Simulation summary

Q: What does r2SCAN+D3(BJ) give for WCl3Br in C2/m (at 1 GPa)?
A: The unit cell dimension a is 11.81 angstrom, the b-axis lattice constant is 6.574 angstrom, the lattice constant c is 7.924 angstrom, the ρ is 5.271 g/cm3, the average nearest-neighbor distance is 2.376 angstrom and the shortest bond length from Br to its first coordination sphere is 2.645 angstrom.

Q: What does PBEsol give for Cs5 F4 H1 in I4/m, tetragonal?
A: The unit cell dimension a is 9.487 angstrom and the lattice constant c is 6.001 angstrom.

Task: estimate the r2SCAN result for Ga5 Ni2 Rh1 Ru2 in R-3m, rhombohedral (+0.5% uniaxial strain along [0001]).
Answer: unit cell dimension a 4.171 angstrom, lattice constant c 25.85 angstrom, ρ 9.861 g/cm3, average nearest-neighbor distance 2.521 angstrom, shortest bond length from Ga to its first coordination sphere 2.491 angstrom and longest Ga–neighbour distance in the first coordination sphere 2.996 angstrom

Task: estimate the HSE06 result for Rb1 Te1 in P-62m, hexagonal.
Answer: unit cell dimension a 10.05 angstrom, lattice constant c 6.658 angstrom, ρ 3.648 g/cm3, average nearest-neighbor distance 3.258 angstrom, shortest bond length from Rb to its first coordination sphere 3.697 angstrom and longest Rb–neighbour distance in the first coordination sphere 3.809 angstrom

Q: What does PBEsol give for Hg1 S1 Sn1 in P2_1/m, monoclinic?
A: The unit cell dimension a is 6.297 angstrom, the b-axis lattice constant is 3.967 angstrom, the lattice constant c is 6.832 angstrom, the ρ is 7.474 g/cm3, the average nearest-neighbor distance is 2.741 angstrom and the conventional unit cell angle β is 113.8 °.

Task: estimate the PBE+U result for Co2 La3 O7 in Cmcm, orthorhombic.
Answer: unit cell dimension a 20.67 angstrom, b-axis lattice constant 5.627 angstrom and lattice constant c 5.398 angstrom

Task: estimate the r2SCAN result for Mg1 P4 in P2_1/c, monoclinic (at 7.5 GPa).
Answer: unit cell dimension a 4.975 angstrom, b-axis lattice constant 4.935 angstrom, lattice constant c 7.360 angstrom, ρ 2.761 g/cm3, average nearest-neighbor distance 2.223 angstrom and shortest bond length from Mg to its first coordination sphere 2.533 angstrom
Measurements on Mg1 P4 (CdP4 type, P21/c) at ambient pressure find a density of 2.56 g/cm³ (powder, directly measured density). Measurements on Mg1 P4 (P21/c) find a = 5.144, b = 5.085, c = 7.526 Å (on the paper's own axes).

Q: What does r2SCAN give for C1 Ge1 Si1 in P3m1, trigonal (at 3 GPa)?
A: The unit cell dimension a is 3.310 angstrom, the lattice constant c is 8.649 angstrom, the ρ is 4.561 g/cm3, the average nearest-neighbor distance is 1.952 angstrom, the shortest bond length from Si to its first coordination sphere is 1.888 angstrom and the longest Si–neighbour distance in the first coordination sphere is 1.990 angstrom.

Q: What does PBEsol give for Co1 Pd1 in R-3m, rhombohedral?
A: The unit cell dimension a is 2.637 angstrom, the lattice constant c is 12.68 angstrom, the ρ is 10.78 g/cm3, the average nearest-neighbor distance is 2.605 angstrom, the shortest bond length from Pd to its first coordination sphere is 2.605 angstrom and the longest Pd–neighbour distance in the first coordination sphere is 2.637 angstrom.